First-principles data

| Formula | Symmetry | Case | Theory | Remark | Result | expt. |
|---|---|---|---|---|---|---|
| CsBrF6 | R-3m | (11-20) surface, 11.5 Å film | HSE | - | theoretical band gap Eg 4.85 eV | - |
| TiS | P-6m2 | - | r²SCAN | - | density of states at the Fermi level 0.15 per eV per atom | - |
| Fm-3m Ag(100) on Fm-3m K2SiF6(111), fit 2 | - | - | r2SCAN+rVV10 | this method failed a lab check: work of separation | interface separation energy 0.294 J m⁻² | - |
| lithium strontium phosphide (Li4SrP2) | R-3m | - | r2SCAN + spin-orbit coupling | - | intrinsic electrical conductivity divided by the relaxation time at 900 K 0.0025 ×10¹⁸ per Ω m s | - |
| niobium titanium carbide (Nb2Ti3C5) | C2/m | (100) slab, 8.9-Å-thick slab | HISS | doubtful | electron work function 4.04 eV | - |
| lanthanum magnesium gold phosphide (LaMgAuP2) | P3m1 | T/K = 300 | r²SCAN | - | grain-interior phonon thermal conductivity parallel to a at 100 nm grain size 1.4 W/m·K; b-axis lattice thermal conductivity of a single 100 nm grain 1.4 W/m·K; κL along c in a single 100 nm grain 0.59 W/m·K | - |
| CsNaLi2Te2 | P4mm | - | AM05 | - | V/N 32.5 Å³/atom | - |
| calcium gold nitride (Ca2AuN) | R-3m | - | PET-OMat-S (machine-learned potential) | - | heat of formation -0.82 eV per atom | - |
| barium platinum silicide (BaPtSi2) | Cmcm | - | r²SCAN | - | Ba 5d PDOS at EF (states/eV/Ba atom) 0.53; Pt 5d PDOS at EF (states/eV/Pt atom) 0.30; Si 3p PDOS at EF (states/eV/Si atom) 0.46 | - |
| SeS | C2 | - | r2SCAN + spin-orbit coupling | - | magnitude of the valence-band spin splitting 5 meV; conduction band spin-splitting energy 13 meV; linear spin-splitting coefficient of the conduction band 0.36 eV Å | - |
| YMg12 | I4/mmm | - | r²SCAN | - | V/N 23.6 Å³/atom | - |
| wurtzite ZnS | P63mc | (10-10) slab | r²SCAN | - | surface formation energy 0.50 J m⁻² | - |
| potassium beryllium selenide (K2BeSe2) | Ibam | - | r2SCAN+rVV10 | - | energy offset between the first and second valence bands 0.22 eV | - |
| I4/m Ta4N5(100) on Pbcn CaB2O4(101) | - | - | r2SCAN+rVV10 | this method failed a lab check: work of separation | interface separation energy 1.22 J m⁻² | - |
| InAsS4 | I-4 | at 300 K | r2SCAN+rVV10 | - | frequency ω at which the normalized cumulative κL of 100 nm grains reaches 50% 41 cm⁻¹; frequency ω at which the normalized cumulative κL of 100 nm grains reaches 90% 73 cm⁻¹ | - |
| LaB3O6 | C2/c | (010) slab, 2 B termination above 2 O | r²SCAN | - | surface formation energy 0.62 J m⁻² | - |
| Pb3(B3O7)(NO3) | Pnma | - | HSE | - | V/N 14.0 Å³/atom | volume 13.46 Å³/atom (293 K, diffraction) |
| iron tin fluoride (FeSnF4) | C2/c | - | r2SCAN+U | - | AFM ordering temperature (TN) 28 K; mean-field critical temperature 48 K; TCW -49 K; magnon bandwidth W 6.3 meV; highest magnon speed 2.6 km s⁻¹; lowest magnon velocity 1.1 km s⁻¹ | - |
| copper nickel telluride (Cu2NiTe4) | Imma | - | r²SCAN | - | heat of formation -0.08 eV per atom | - |
| alpha-quartz-type FePO4 | P3121 | at 300 K | r2SCAN+U | - | third-order anharmonic force in classically sampled thermal configurations as a percent of the harmonic force 15 | - |
| ErMnAl intermetallic | Imma | - | r²SCAN | - | calculated density 7.09 g cm⁻³; energy relative to competing phases -17 meV/atom; total density of states (TDOS) at EF 0.77 per eV per atom | - |
| interface of β-Al0.5In0.25Ga1.25O3 with β-(AlxIn1−x)2O3 (x = 0.75), (−201) orientation, at the in-plane lattice constant of β-Al0.5In0.25Ga1.25O3 | - | - | a dielectric-dependent hybrid + spin-orbit coupling | this method failed a lab check: barrier for holes | VBO (β-Al0.5In0.25Ga1.25O3 − β-Al1.5In0.5O3) 0.232 eV | - |
| C4H6N4O2 | Cmcm | - | r2SCAN+rVV10 | - | effective mass of electrons along the crystallographic a axis 1.6 m0; electron effective mass along c 2.2 m0; electron m* (∥ b) 2.3 m0 | - |
| lanthanum platinum thallium hydride (LaPtTlH2) | P63/mmc | - | r²SCAN | - | magnetization M 0.00 μB/atom | - |
| K2HgTe | Fm-3m | - | HSE | - | a-axis lattice constant 8.378 Å; calculated density 4.590 g cm⁻³; average nearest-neighbor distance 3.628 Å | - |
| Zr4AgZn intermetallic | P4/mmm | - | r²SCAN | - | Ag-site Vzz -6.05 ×10²¹ V/m²; asymmetry parameter η of the Ag EFG tensor 0.00; Zn-site Vzz -0.88 ×10²¹ V/m²; asymmetry parameter η of the Zn EFG tensor 0.00; Zn quadrupolar coupling constant CQ (absolute value) 2.59 MHz; frequency of the uppermost Zn NQR line 0.778 MHz | - |
| Sc4Sb3Te | Cmmm | - | r2SCAN+rVV10 | - | heat of formation -1.21 eV per atom | - |
| Sc5Si3 | P63/mcm | at 600 K | r²SCAN | - | median mean free path of heat carriers 20 nm; median phonon group velocity (heat-carrying modes) 4.4 km s⁻¹; thermal-conductivity-weighted median phonon lifetime 3.9 ps | - |
| calcium antimonide (Ca2Sb) | I4/mmm | conduction electrons | HSE06 + spin-orbit coupling | - | highest power factor normalised by the relaxation time at 900 K with a Seebeck coefficient of magnitude no less than 100 microvolts per K 27 ×10¹⁰ W/(m K² s) | - |
| barium iridium silicide (BaIrSi) | Cmce | - | r²SCAN | - | Ir–Si nearest-neighbor distance 2.27 Å; Ba–Ir nearest-neighbor distance 3.50 Å | - |
| PbMgO3 | R-3 | (0001) surface | r²SCAN | - | surface ionization energy 6.38 eV | - |
| calcium zirconium titanium nitride (Ca2ZrTiN4) | P2/m | - | r²SCAN | - | Ti–N nearest-neighbor distance 2.15 Å; Zr–N nearest-neighbor distance 2.22 Å; Ca–N nearest-neighbor distance 2.42 Å | - |